First-principles data

Task: estimate the r²SCAN result for Be$_4$ScP$_4$ [P$\bar{3}$m1].
Answer: atomic volume 14.7 Å³ per atom

Task: estimate the HSE result for Ga$_3$PTe$_3$ [C222$_1$].
Answer: magnetic moment per atom 0.00 μ_B/atom

Task: estimate the r2SCAN+rVV10 result for ScHgRbF$_6$ [Amm2].
Answer: atomic volume 18.6 Å³ per atom

Task: estimate the r²SCAN result for delta-hafnium(III) nitride (+1% uniaxial strain along [001]) (remark: without LO-TO splitting).
Answer: highest Γ-point phonon frequency 497 1/cm

Task: estimate the r2SCAN+rVV10 result for La4Ac2TlIn [I4/mmm].
Answer: magnetic moment per atom 0.00 μ_B/atom

Q: What does rSCAN give for Rh [Fm-3m]?
A: The bulk modulus B is 283 GPa.
Measurements on Rh (Fm-3m) find a bulk modulus of 264.78 GPa (298 K).

Q: What does r²SCAN give for AlCaGe [P$\bar{6}$m2]?
A: The lowest plasma energy ħω_p over all polarisations is 3.70 eV, the solar-weighted absorptance of a planar surface is 55 %, the −ε$_1$/ε$_2$ at 633 nm is 0.00, the reflectance at 633 nm is 32 %, the luminous transmittance in daylight (10 nm film) is 42 % and the reflectivity difference ΔR between polarisations at λ = 633 nm is 12 points.

Q: What does r²SCAN give for sodium tetrathioarsenate [Pmn2$_1$]?
A: The static relative permittivity is 5.5.

Task: estimate the r2SCAN+rVV10 result for BiKCs$_2$Cl$_6$ [P2$_1$/c].
Answer: theoretical smallest direct gap 4.48 eV
As measured, BiKCs2Cl6 (Fm-3m) has an optical gap of 3.35 eV (powder, diffuse reflectance).

Task: estimate the r2SCAN+rVV10 result for PrO$_4$N [Pcca].
Answer: atomic volume 12.4 Å³ per atom

Q: What does r2SCAN+rVV10 give for TlRbBr$_3$ [C2/m]?
A: The density ρ is 5.29 g cm⁻³, the energy relative to competing phases is 58 meV per atom and the E$_{coh}$ per atom is 2.73 eV/atom.

Q: What does r²SCAN give for the point defect B$_{Si}$ (next to 1 C) in CSi$_3$ [P3m1] (1 in 27)?
A: The density of electronic states g(E) within roughly 0.4 eV on either side of the Fermi level is 0.134 states/eV per atom.

Q: What does the Bethe-Salpeter equation for an X-ray absorption spectrum (on r2SCAN's bands) give for NO$_2$Br [Pmmn]?
A: The X-ray absorption cross section at the first maximum of the nitrogen K edge from the Bethe–Salpeter equation is 9.781 Mb.

Q: What does r²SCAN give for ZnNi$_4$Mn$_2$ [P2/m]?
A: The ΔE$_f$ is -0.21 eV/atom.

Task: estimate the r²SCAN result for petedunnite (ZnCaSi$_2$O$_6$).
Answer: ΔE$_f$ -2.87 eV/atom

Q: What does r2SCAN+rVV10 with independent particles and HSE06's gap, at long wavelengths give for antimony dioxide [Pnna]?
A: The Δn(ω→0) in the IPA is 0.102 and the independent-particle refractive index in the long-wavelength limit is 2.14.
Experiment gives SbO2 (cervantite, Pna21) a refractive index of 2 (at 589 nm, single value listed).